Co₃Sn₄ [C2/m, no. 12]
functional: r²SCAN
largest site-resolved magnetic moment: 1.56 Bohr magnetons
J_s: 0.00 T
abs((N_↑ − N_↓)/(N_↑ + N_↓)) at E_F: 0.00 %
lowest energy among non-FM spin configurations, referenced to FM: -16 meV per magnetic atom

Sr₂MnMoO₆ [I4/mmm, no. 139]
functional: r²SCAN
largest site-resolved magnetic moment: 3.18 Bohr magnetons
J_s: 0.31 T
lowest energy among non-FM spin configurations, referenced to FM: 59 meV per magnetic atom
expt.: Sr2MnMoO6 (P21/c): ordered moment 4.17 μB (for Mn, 1.8 K, neutron powder diffraction)

RuWO₅ [P2₁/c, no. 14]
functional: r²SCAN+rVV10
largest site-resolved magnetic moment: 0.57 Bohr magnetons
J_s: 0.00 T
lowest energy among non-FM spin configurations, referenced to FM: -28.2 meV per magnetic atom

PbCu₂O₄ [I4₁/a, no. 88]
functional: r²SCAN+U
largest site-resolved magnetic moment: 0.63 Bohr magnetons
J_s: 0.00 T
lowest energy among non-FM spin configurations, referenced to FM: -5 meV per magnetic atom